Computed values

Formula	Symmetry	System	Functional	Remark	Result	experiment
orthorhombic KTaP2O6(P2O7)	No. 19	O vacancy defect, on the 4a site, fractional coordinates 0.1, 0.4, 0.92	HSE06	further charges may be stable	charge-state transition level (+2/0) referenced to the VBM 2.41 eV; charge-state transition level (+2/0) under the CBM 3.02 eV	-
monoclinic Pd8Zn2Al	No. 12	-	r2SCAN	-	L* (CIELAB colour) 82; a* value 1; yellowness (b*) 4; CIELAB chroma C* 4	-
tetragonal Li2CaPaF8	No. 82	-	r²SCAN+rVV10	-	shear modulus 28 GPa; modulus of elasticity in tension 74 GPa	-
Bi4O7	P-1	(110) surface	r2SCAN	-	surface energy 0.46 J/m²	-
DyB2C2	P4/mbm	(001) surface, ending in B2C2 over Dy	r2SCAN	-	workfunction 5.59 eV	-
Nd2Zn6Ge3	P-62m	-	r2SCAN	-	atomic volume 18.5 Å3/atom	volume = 18.75 Å³/atom (diffraction)
PtSi	P63/mmc	-	PBEsol	-	atomic volume 15.7 Å3/atom	PtSi (Pnma): volume = 14.95 Å³/atom (diffraction)
monoclinic HfNbSiGe	No. 11	-	optB88-vdW	-	DOS within ~0.2 eV of EF 0.451 states/eV per atom	-
triclinic RbSnSe2S	No. 2	-	r²SCAN+rVV10	-	rms displacement of Se along the a axis at 298 K 0.146 Å; root-mean-square displacement of selenium atoms along b at 298 K 0.190 Å; root-mean-square displacement of selenium along the c axis at 298 K 0.163 Å; rms displacement of S along the a axis at 298 K 0.119 Å; root-mean-square displacement of sulfur atoms along b at 298 K 0.194 Å; root-mean-square displacement of sulfur along the c axis at 298 K 0.129 Å	-
orthorhombic Sr2BeO3	No. 64	-	r2SCAN	-	atomic volume 13.2 Å3/atom	-
monolayer InSe on Cu(111)	-	-	r²SCAN+rVV10	-	Wad (unrelaxed) 0.865 J/m²; equilibrium interlayer distance deq 2.303 Å; contact work function 4.707 eV; change in E_vac after adding the 2D layer -0.307 eV	-
hexagonal Re2C	No. 186	-	r2SCAN	-	shear modulus 275 GPa; modulus of elasticity in tension 678 GPa	-
monoclinic Ca4Rh3	No. 15	-	r2SCAN	-	shear modulus 21.4 GPa; modulus of elasticity in tension 55.7 GPa; Poisson coefficient 0.30; density 4.55 g/cm^3; bulk modulus of elasticity 45.5 GPa; AU 0.60	-
monoclinic TaNi2Se2S	No. 11	-	r²SCAN+rVV10	-	reflectivity (450 nm) 39 %; reflectivity (550 nm) 38 %; reflectivity (633 nm) 37 %; reflectivity (650 nm) 37 %	-
monoclinic InGaSe3	No. 9	-	r²SCAN+D3(BJ)-ATM	-	formation energy from the elements -0.69 eV per atom	-
trigonal TiVC	No. 156	-	r2SCAN	-	plasma energy ħω_p 3.12 eV; square root of the mean-square Fermi velocity 2.67 ×10⁵ m/s; product of electrical resistivity ρ and carrier mean free path λ 14.2 ×10⁻¹⁶ Ω m²; minimum unscreened plasma frequency 2.64 eV; largest principal plasma frequency 3.33 eV; resistivity × MFP along the best axis 13.0 ×10⁻¹⁶ Ω m²	-
rhombohedral GaSiTe	No. 166	-	r²SCAN+rVV10	-	F_vib including zero-point energy at 50 K 36 meV/atom; F_vib including zero-point energy at 100 K 32 meV/atom; F_vib including zero-point energy at 200 K 12 meV/atom; F_vib including zero-point energy at 298 K -17 meV/atom; F_vib including zero-point energy at 600 K -149 meV/atom; F_vib including zero-point energy at 1000 K -383 meV/atom	-
Ti3S2Te4	P3m1	-	HISS	-	calculated E_gap 0.00 eV	-
TaSe2	R3m	layer: kind 1 of 2	r²SCAN+rVV10	-	lattice strain on going from bulk to free-standing monolayer 0.6 %; bulk interlayer spacing 6.36 Å; shortest distance between atoms in adjacent layers 3.64 Å	-
tetragonal MnAl2	No. 139	double counting: fixed, bands: pbesol, kelvin: 600	PBEsol+DMFT at 600 K with a fixed double counting	-	magnetic-ion character at the poorer band edge in DMFT, set to 0 if gapless or if a wide band determines the gap 0.00 %; average long-lived magnetic moment of the Mn atoms from DMFT 1.48 μ_B	-
Pd3Te4	P-3m1	-	r²SCAN+rVV10	-	formation energy from the elements -0.35 eV per atom	-
cubic Y2Si2O7 (yttrium disilicate)	No. 227	-	HSE06+BSE	-	binding energy Eb of the lowest-energy direct exciton 0.810 eV; BSE refractive index at 589 nm 1.995	Y2Si2O7 (phase not stated): refractive index = 1.731 (at 589 nm, least principal value)
tetragonal Y2O2Te (yttrium oxytelluride)	No. 139	-1.6% equibiaxial strain in (110)	PET-OMAD-S (machine-learned potential)	-	isotropic average of the lattice thermal conductivity tensor at 300 K 13.78 W/mK; κL perpendicular to c at 300 K 17.14 W/mK; c-axis component of the lattice thermal conductivity tensor at 300 K 7.048 W/mK; κl,avg (300 K, no isotope scattering) 14.11 W/mK	-
monoclinic C6H4N2Se	No. 14	-	r²SCAN+rVV10	-	distance to the convex hull 346 meV/atom; cohesive energy 5.04 eV per atom; density 2.00 g/cm^3	-
tetragonal Au2MnSn	No. 123	-	r²SCAN+SOC	-	magnetocrystalline anisotropy energy per unit volume -2.36 MJ/m³; magnetic anisotropy energy (MAE) -1.1 meV per magnetic atom; magnetization due to electron spin 0.67 T	-
monoclinic BaCuCrSe3	No. 11	-	r2SCAN	-	distance to the convex hull 17 meV/atom; cohesive energy 4.03 eV per atom; density 5.80 g/cm^3	-
monolayer Bi2Se3 on W(110)	-	-	r²SCAN+rVV10	the sheet didn't stay whole	Wad (unrelaxed) 4.842 J/m²; equilibrium interlayer distance deq 1.925 Å; contact work function 4.999 eV; change in E_vac after adding the 2D layer 0.107 eV	-
LiIn2VCl6	R-3m	-	r²SCAN+U	-	distance to the convex hull 80 meV/atom; density 3.47 g/cm^3	-
tetragonal NaTl4Np3O12	No. 139	-	r²SCAN+U	-	distance to the convex hull 23 meV/atom; density 8.93 g/cm^3	-
C22H30CdCl2N10O6S2	P-1	-	r²SCAN+rVV10	-	avg. Bader charge (Cl) -0.72 e	-
ZnCd4Se2Te3	Cm	-	PBEsol	-	directional harmonic mean hole mass ⟨1/mh*⟩⁻¹ 0.420 m_e	-
trigonal CaInUCl6	No. 163	-	HSE06	-	calculated E_gap 3.06 eV	-